First-principles data

- trigonal ordered Ga₀.₇₅Al₀.₂₅P [P3m1]: PET-OMAD-S (machine-learned potential) mean lattice thermal conductivity at 300 K 48.84 W/(m K), lattice thermal conductivity across the c axis at 300 K 54.15 W/(m K), lattice thermal conductivity along the c axis at 300 K 38.24 W/(m K), mean lattice thermal conductivity at 300 K with a single isotope of each element 50.49 W/(m K)
- zinc-blende cadmium oxide: PET-OMat-S (machine-learned potential) mean lattice thermal conductivity at 300 K 20.94 W/(m K), mean lattice thermal conductivity at 300 K with a single isotope of each element 21.99 W/(m K)
- zircon-type LuPO4 [I41/amd], +3% uniaxial strain along [001]: PET-OMat-S (machine-learned potential) mean lattice thermal conductivity at 300 K 8.906 W/(m K), lattice thermal conductivity across the c axis at 300 K 8.218 W/(m K), lattice thermal conductivity along the c axis at 300 K 10.28 W/(m K), mean lattice thermal conductivity at 300 K with a single isotope of each element 8.921 W/(m K) [experiment: unstrained LuPO4 (I41/amd): thermal conductivity 11.97 W/(m K) (polycrystal, 98% dense, 293 K, from thermal diffusivity and specific heat)]
- trigonal BeTe (beryllium telluride) [P3̄m1]: PET-MAD-S 1.6+D3(BJ) (machine-learned potential) mean lattice thermal conductivity at 300 K 17.39 W/(m K), lattice thermal conductivity across the c axis at 300 K 24.86 W/(m K), lattice thermal conductivity along the c axis at 300 K 2.445 W/(m K), mean lattice thermal conductivity at 300 K with a single isotope of each element 18.89 W/(m K)
- zinc-blende ZnSe [F4̄3m], [110], [001] shear strain component = +3.38%: DFT-r2SCAN mean lattice thermal conductivity at 300 K 18.14 W/(m K), mean lattice thermal conductivity at 300 K with a single isotope of each element 19.25 W/(m K) [experiment: unstrained ZnSe (F-43m): thermal conductivity 19 W/(m K) (298 K)]
- tetragonal In₂SbBi [P4̄m2]: DFT-r2SCAN (remark: doubtful: two programs disagree under PBEsol) mean lattice thermal conductivity at 300 K 6.537 W/(m K), lattice thermal conductivity along the c axis at 300 K 6.185 W/(m K), mean lattice thermal conductivity at 300 K with a single isotope of each element 6.547 W/(m K)
- rutile tin dioxide: PET-OMat-S+D3(BJ) (machine-learned potential) mean lattice thermal conductivity at 300 K 36.28 W/(m K), lattice thermal conductivity across the c axis at 300 K 30.11 W/(m K), lattice thermal conductivity along the c axis at 300 K 48.60 W/(m K), mean lattice thermal conductivity at 300 K with a single isotope of each element 38.23 W/(m K) [experiment: thermal conductivity 30.3 W/(m K) (ceramic, 311 K, 98% SnO2, bulk density 6.62 g/cm3), thermal conductivity 55 W/(m K) (rutile, in the basal plane), thermal conductivity 51.4 W/(m K) (tetragonal, single crystal, along c, 298 K, laser flash)]
- orthorhombic In₃BP₄ [Pmm2]: DFT-PBEsol (remark: doubtful) mean lattice thermal conductivity at 300 K 11.18 W/(m K), mean lattice thermal conductivity at 300 K with a single isotope of each element 11.21 W/(m K)
- rhombohedral ordered Ge₀.₅Si₀.₅C [R3m], at p = 10 GPa: PET-OMAD-S+D3(BJ) (machine-learned potential) mean lattice thermal conductivity at 300 K 228.6 W/(m K), lattice thermal conductivity across the c axis at 300 K 261.3 W/(m K), lattice thermal conductivity along the c axis at 300 K 163.1 W/(m K), mean lattice thermal conductivity at 300 K with a single isotope of each element 317.1 W/(m K)
- rhombohedral ordered GaP₀.₅As₀.₅ [R3̄m]: PET-OMat-S (machine-learned potential) mean lattice thermal conductivity at 300 K 21.52 W/(m K), lattice thermal conductivity across the c axis at 300 K 22.54 W/(m K), lattice thermal conductivity along the c axis at 300 K 19.47 W/(m K), mean lattice thermal conductivity at 300 K with a single isotope of each element 21.99 W/(m K) [experiment: GaP0.5As0.5 (alloy, F-43m): thermal conductivity 0.14 W/(cm K) (polycrystal, 273 K, Te-, Se- or Si-doped, n = 2-4e18 cm-3)]